With r²SCAN+rVV10, harmonic, at constant volume, we obtain for Al2GeS (I-42d) (element: Al) a harmonic heat capacity at 298 K by r2SCAN of 87.2 J/(mol K).
Calculations on AgAl5O8 (silver aluminum oxide) (F-43m) with r²SCAN+rVV10, harmonic, at constant volume yield a harmonic heat capacity at 298 K by r2SCAN of 237 J/(mol K).
Calculations on Ba2Mg3F10 (barium magnesium fluoride) (C2/m) with r²SCAN, harmonic, at constant volume yield a harmonic heat capacity at 298 K by r2SCAN of 318 J/(mol K).
With r²SCAN, harmonic, at constant volume, we obtain for monoclinic Sr2SiO4 a harmonic heat capacity at 298 K by r2SCAN of 130.9 J/(mol K). Measurements on it find a heat capacity of 134.3 J/(mol K) (298.15 K, evaluated compilation).
With r²SCAN+rVV10, harmonic, at constant volume, we obtain for ordered AgTe0.5S1.5 (Cc) a harmonic heat capacity at 298 K by r2SCAN of 70.2 J/(mol K).
With r²SCAN+rVV10, harmonic, at constant volume, we obtain for SF7B (R3) a harmonic heat capacity at 298 K by r2SCAN of 156.6 J/(mol K).
With r²SCAN, harmonic, at constant volume, we obtain for Cu3SeS2 (Imm2) a harmonic heat capacity at 298 K by r2SCAN of 138.0 J/(mol K).
Calculations on intermetallic Ti2Ir4BeZn (R-3m) (element: Zn) with r²SCAN, harmonic, at constant volume yield a harmonic heat capacity at 298 K by r2SCAN of 181.6 J/(mol K).
With r²SCAN, harmonic, at constant volume, we obtain for ZnInGaTe4 (I-4) a harmonic heat capacity at 298 K by r2SCAN of 168.7 J/(mol K).
With r²SCAN, harmonic, at constant volume, we obtain for cubic double perovskite TaAlSr2O6 a harmonic heat capacity at 298 K by r2SCAN of 192 J/(mol K).
With r²SCAN, harmonic, at constant volume, we obtain for AgGaS2 (P3m1) a harmonic heat capacity at 298 K by r2SCAN of 92.4 J/(mol K). Measurements on AgGaS2 (I-42d) find a heat capacity of 97.6 J/(mol K) (292 K).
Calculations on Ta5Ga3 (I4/mcm) with r²SCAN, harmonic, at constant volume yield a harmonic heat capacity at 298 K by r2SCAN of 188.0 J/(mol K).